When BaAuAl2Si in I4mm, no. 107 is calculated with r2SCAN, the worst-axis ρ_0λ is 52.1 ×10⁻¹⁶ Ω m². When SrAs2S4 in P1, no. 1 is calculated with r2SCAN+rVV10 (remark: with most of the surface rearranged), the Wulff area fraction of the main facet family is 19 % and the sphericity of the equilibrium crystal shape is 0.92. We ran r2SCAN+U on MgGaVO4 in Imma and found that its mean atomic volume is 10.3 Å³ per atom. When Ag in R-3m, no. 166 is calculated with PET-OMAD-S (machine-learned potential), the mean atomic volume is 16.6 Å³ per atom. In the lab, Ag (Fm-3m) shows a volume of 17.06 Å³/atom (diffraction). When CaMn5Cl12 in C2/m, no. 12 is calculated with r2SCAN+U+rVV10, the elastic constant C44 is 6.4 GPa, the elastic constant C55 is 6.4 GPa, the elastic constant C66 is 21.7 GPa, the elastic constant C15 is 1.4 GPa, the elastic constant C25 is -1.4 GPa and the elastic constant C35 is 0.0 GPa. When Sb2Te2Se in R3m is calculated with r2SCAN+rVV10, the dE_g/dP is -148 meV/GPa, the calculated slope of E_g versus the natural logarithm of volume is 4.57 eV, the calculated change in the smallest direct energy gap per unit volumetric strain is 2.62 eV and the incompressibility K is 30.8 GPa. Measurements on Sb2Te2Se (R-3m) find a bulk modulus of 44 GPa (powder, high-pressure X-ray diffraction). We ran r2SCAN on Hf2RuSi2 in C2/m, no. 12 and found that its calculated band gap including spin-orbit coupling is 0.00 eV. We ran TPSS on Sc3ZnAl3Si2 in P-62m and found that its D(E) averaged from about 0.2 eV below to about 0.2 eV above E_F is 0.523 states/eV per atom. When NaLiZnS2 in P3m1, no. 156 is calculated with r2SCAN, the calculated lowest direct bandgap is 2.483 eV. In experiments on NaLiZnS2 (alloy, P-3m1), the band gap is 3.41 eV (UV-Vis transmission). We ran r2SCAN on Cu3GeF8 in C222, no. 21 and found that its calculated band gap is 0.00 eV. When glassy Hf0.49Zr0.29Al0.22O1.89 is calculated with r2SCAN+rVV10 (remark: a learned potential made the glass), the ⟨Z*⟩ of Al is 2.99 e, the ⟨Z*⟩ of Hf is 4.92 e, the ⟨Z*⟩ of O is -2.40 e and the ⟨Z*⟩ of Zr is 5.05 e. We ran r2SCAN on La9Al3O2 in P-3m1, no. 164 and found that its zz component of the O electric-field-gradient tensor in its principal axis system is 0.01 ×10²¹ V/m².